First-principles data

When InN (phase not stated) is measured, the band gap is 0.7 eV (298 K, low doping, approximate).
Task: estimate the hybrid DFT (HSE06) result for Nb substituting for In in rock-salt InN (Fm-3m) (1 in 16).
Answer: calculated widest gap near the Fermi level 0.927 eV and calculated gap between filled and empty levels 0.000 eV

Experiment gives TaBiO4 (P-1) a band gap of 3.06 eV (powder, UV-vis diffuse reflectance).
Q: What does DFT (PBEsol) give for TaBiO4 (Cmc2_1)?
A: The calculated smallest direct gap is 3.103 eV.